Computed values

Q: What does hybrid DFT (HSE06) give for C10H28N32O8 in P-1?
A: The calculated energy band gap is 3.5 eV.

Q: What does DFT (r2SCAN) give for Ca1 Ir1 La2 Mg1 in P4/mmm?
A: The lightness (L*) is 80, the colour parameter a* is -5, the b* value is 8 and the CIELAB chroma C* is 10.

Task: estimate the DFT-LDA result for La1 Mg1 N1 O1 in P4/mmm.
Answer: bulk elastic modulus 134 GPa

Task: estimate the DFT (r2SCAN) result for Rh6 Sc1 Ta1 in Fm-3m.
Answer: second-order elastic constant C11 368 GPa, second-order elastic constant C12 185 GPa and second-order elastic constant C44 172 GPa

Q: What does HSEsol give for Ag2 Au1 Ti1 in I4/mmm (remark: without LO-TO splitting)?
A: The highest phonon wavenumber at q = 0 (without LO–TO splitting) is 220 1/cm.

Q: What does EAM (force field) give for Ag1 Pd1 in P4/nmm (2/2 SL)?
A: The volume per atom is 16 Å³/atom.

Q: What does r2SCAN+rVV10 give for the (011) Ba4 Cl5 N2 surface in Immm (remark: may be polar)?
A: The specific surface energy is 0.4 J/m².

Task: estimate the r2SCAN+rVV10 result for C11H18EuI2N4O3 in P-1.
Answer: energy above the hull (EAH) 198 meV atom⁻¹, cohesive energy 4.48 eV per atom, mass density 2.48 g cm⁻³ and energy of formation including the spin-orbit interaction -0.376 eV per atom

Q: What does DFT (r2SCAN) give for D022 TaPd3 in I4/mmm (+3.6% uniaxial strain along [100], other dimensions held)?
A: The lowest zone-centre optic mode frequency (negative when imaginary) is 103.5 1/cm.

Q: What does DFT (r2SCAN) give for Au2 Ge1 Sb1 in R-3m?
A: The reflectance at 450 nm is 81 %, the reflectance at 550 nm is 79 %, the reflectance at 633 nm is 80 % and the reflectance at 650 nm is 80 %.

Task: estimate the DFT (r2SCAN) result for Ag1 Cu1 Zr1 in P-6m2.
Answer: Zr 4d projected DOS at the Fermi level (states/eV per Zr atom) 1.23, Cu 3d projected DOS at the Fermi level (states/eV per Cu atom) 0.088 and Ag 4d projected DOS at the Fermi level (states/eV per Ag atom) 0.057

Task: estimate the DFT (r2SCAN) result for DyFe6Ga6 in Immm.
Answer: site-projected moment m(Dy), neglecting 4f moments -0.15 Bohr magnetons

Q: What does r2SCAN+rVV10 give for As1 Bi3 Te2 in C2/c?
A: The density of states at the Fermi level with spin-orbit coupling is 0.37 per eV per atom.

Task: estimate the r2SCAN+rVV10 with HSE06 band edges result for a Sb vacancy in stibioclaudetite (SbAsO3) (Δμ at the growth limit of lowest defect ΔH_f) (remark: further charges may be stable).
Answer: formation energy at the VBM for charge state +1 2.24 eV, formation energy at the VBM for charge state 0 4.84 eV, formation energy at the VBM for charge state -1 5.93 eV and formation energy at the VBM for charge state -3 10.37 eV

Q: What does DFT (r2SCAN) give for F6 In1 Nb1 in R-3m?
A: The In 5s PDOS per atom integrated over occupied states is 1.9, the DOS-weighted average of E − E_VBM over occupied In 5s states is -0.62 eV, the In 5p PDOS per atom integrated over occupied states is 0.3, the DOS-weighted average of E − E_VBM over occupied In 5p states is -4.72 eV, the Nb 4d PDOS per atom integrated over occupied states is 2.2 and the DOS-weighted average of E − E_VBM over occupied Nb 4d states is -5.70 eV.

Task: estimate the r2SCAN+rVV10 with HSE06 band edges result for O on P's site in Cd2Ge2As3P in C2 (in the growth that favours it most).
Answer: formation energy at the VBM for charge state +1 1.47 eV, formation energy at the VBM for charge state 0 2.19 eV and formation energy at the VBM for charge state -1 2.49 eV

Q: What does r2SCAN+rVV10 give for Ta3Al2C(110)/LiI(110)?
A: The minimum distance across the interface d_min is 2.28 angstrom and the interface dipole potential is 0.242 eV.

Q: What does r2SCAN with HSE06 band edges give for a substitutional Mg impurity at the La site in Ba2 La1 O6 Ta1 in C2/m?
A: The photoluminescence linewidth at room temperature for recombination of a conduction-band electron with the defect in charge state 0 is 0.66 eV.

Task: estimate the PET-OMat-S (machine-learned potential) result for Ca1 O8 Pd4 in R-3m.
Answer: lowest zone-centre optic mode frequency (negative when imaginary) 124.0 1/cm

Task: estimate the r2SCAN+rVV10 result for PdS2O6F2 in P-3.
Answer: second-order elastic constant C15 1.6 GPa

Task: estimate the r2SCAN shifted to the HSE06 gap result for Co1 Np3 O12 Tl2 in C2/m.
Answer: RI (long-wavelength limit) 2.24, high-frequency dielectric constant 5.03, index of refraction at 589 nm 2.35, optical anisotropy Δn in the long-wavelength limit 0.095, birefringence Δn at 589 nm 0.102 and photon energy hν at the 1 per micron onset of direct absorption 2.75 eV

Task: estimate the PBEsol on HSE06 bands+SOC result for half-Heusler LiZnAs in F-43m (+1% uniaxial strain along [110]).
Answer: directionally averaged electron mobility at room temperature 1225 cm² V⁻¹ s⁻¹, electron mobility μ_e in the loading direction at room temperature 1248 cm² V⁻¹ s⁻¹, mean electron mobility transverse to the applied stress at room temperature 1213 cm² V⁻¹ s⁻¹, p-type carrier mobility at room temperature (orientational average) 206.7 cm² V⁻¹ s⁻¹, hole mobility parallel to the applied stress at room temperature 154.7 cm² V⁻¹ s⁻¹ and mean transverse hole mobility μ_h (⊥ loading axis, T = 300 K) 232.7 cm² V⁻¹ s⁻¹
Measurements on LiZnAs (F-43m) find a hole mobility of 30 cm²/(V s) (1e+17 carriers per cm³, 295 K, Hall mobility, Hall effect). Measurements on unstrained LiZnAs (F-43m) find an electron mobility of 4.8 cm²/(V s).

Q: What does r2SCAN+U give for Cu3 Mg2 Na1 O12 Ru2 in Pn-3?
A: The E_form is -1.4 eV per atom.

Task: estimate the r2SCAN+rVV10 result for LaYTe3 in Cmcm (at 600 K).
Answer: phononic part of the thermal conductivity for heat flow along the crystallographic a axis 0.96 W/mK, lattice contribution to the b-axis thermal conductivity 0.55 W/mK and lattice thermal conductivity along the c axis 0.69 W/mK